First-principles data

| Compound | Space group | Method | Rate of change of the top mode's frequency with pressure [cm-1/GPa] | −d ln ω_max/d ln V | Minimum phonon Gruneisen parameter with a low-frequency cutoff of 50 cm-1 | Bulk modulus [GPa] | lab value |
|---|---|---|---|---|---|---|---|
| MgHgCd2S4 | I-42m | r2SCAN+rVV10 | 10.8 | 1.90 | -1.1 | 62 | - |
| strontium triarsenide | C2/m | r2SCAN+rVV10 | 3.1 | 0.56 | -0.3 | 45 | - |
| CaCrO4 | I41/amd | r2SCAN | 5.4 | 0.45 | -13.3 | 78 | bulk modulus = 103.7 GPa (powder, energy-dispersive X-ray diffraction in a diamond anvil cell) |
| Pd3B | Pnma | r2SCAN | 3.5 | 1.23 | 0.2 | 189 | - |
| AgTaO(SeO3)2 | Cmcm | r2SCAN+rVV10 | 3.8 | 0.19 | -0.2 | 47 | - |
| ScTi2N3 | Immm | r2SCAN | 3.8 | 1.66 | 1.33 | 265 | - |
| β-MoB2 | R-3m | r2SCAN | 4.7 | 1.59 | 1.12 | 309 | bulk modulus = 314 GPa (powder, synchrotron XRD in diamond anvil cell to 24.1 GPa) |
| Nb3Te4 | P6_3/m | r2SCAN+rVV10 | 1.6 | 0.42 | 0.42 | 64 | bulk modulus = 70 GPa (synchrotron powder X-ray diffraction in a diamond anvil cell) |
| NiAu2F8 | P2_1/c | r2SCAN+U | 3.5 | 0.14 | 0.06 | 26 | - |